formula	unit cell volume (experimental) [Å³]
V2Fe3Si3O12 (Ia-3d, 160 atoms per cell, diffraction)	1606